{"formula": "CaCl2-type CaBr2", "sg": "Pnnm, No. 58", "xc": "PBE0@PBE", "calculated direct band gap [eV]": 6.764}
{"formula": "NiMgLiTeO6", "sg": "P1, No. 1", "xc": "r2SCAN+U", "remark": "the magnetic order is undecided", "maximum magnetic moment on an individual atom [μB]": 0.97, "saturation magnetization [T]": 0.11, "min(E_non-FM) − EFM [meV per magnetic atom]": 1}
{"formula": "Cd2MgTe3", "sg": "P3m1, No. 156", "xc": "SCAN", "volume per atom [Å3/atom]": 34}
{"formula": "Be in a 6 nm thick Ga22In14N36 layer", "xc": "VASP (PBE+U)", "trap level above the valence band edge [eV]": 0.7638}
{"formula": "FeB4", "sg": "P4_2/nmc, No. 137", "xc": "DFT-PBE", "theoretical density [g/cm^3]": 4.86, "ΔE vs. competing phases [meV per atom]": 118, "energy of cohesion [eV atom⁻¹]": 6.05}
{"formula": "Cd2P3Cl", "sg": "C2/c, No. 15", "xc": "r2SCAN+rVV10", "theoretical density [g/cm^3]": 4.40, "ΔE vs. competing phases [meV per atom]": -8, "energy of cohesion [eV atom⁻¹]": 2.93}
{"formula": "HfCu2Sr2S5", "sg": "C2/m, No. 12", "xc": "DFT-HSE06", "calculated band gap [eV]": 1.1}
{"formula": "CaPdPb", "sg": "P-62m", "xc": "DFT-PBE", "volume per atom [Å3/atom]": 24, "experimental value": "volume = 23.00 Å³/atom (diffraction)"}
{"formula": "Li3N6Cl", "sg": "C2/m, No. 12", "xc": "r2SCAN+rVV10", "volume per atom [Å3/atom]": 12}
{"formula": "TiGaLiO4", "sg": "Imma, No. 74", "xc": "DFT-r2SCAN", "static k value": 51}
{"formula": "Ti2SBr2", "sg": "C2/m, No. 12", "case": "double counting: following, kelvin: 600", "xc": "PBEsol+DMFT at 600 K", "magnetic-ion contribution to the states at the poorer edge of the DMFT gap (0 if there is no gap or a wide band sets it) [%]": 0.0}
{"formula": "MoNbSr2O6", "sg": "I4/m, No. 87", "xc": "DFT-r2SCAN", "saturation magnetization [T]": 0.00, "min(E_non-FM) − EFM [meV per magnetic atom]": -162.5}
{"formula": "B2 AlSc", "xc": "PBEsol with the coupling to phonons", "electronic heat capacity coefficient γel [mJ/(mol K²)]": 2.08}
{"formula": "G-phase Ni16Cr6Si7", "case": "double counting: fixed, kelvin: 600", "xc": "PBEsol+DMFT at 600 K with a fixed double counting", "magnetic-ion contribution to the states at the poorer edge of the DMFT gap (0 if there is no gap or a wide band sets it) [%]": 0.0}
{"formula": "KOCN", "sg": "Ima2", "xc": "DFT-r2SCAN", "theoretical density [g/cm^3]": 2.11, "ΔE vs. competing phases [meV per atom]": 0, "energy of cohesion [eV atom⁻¹]": 5.11}
{"formula": "TiSiO4", "sg": "R-3m", "xc": "MACE-MPA-0 (machine-learned potential)", "lowest zone-center optical phonon frequency (negative if imaginary) [cm-1]": -190.6}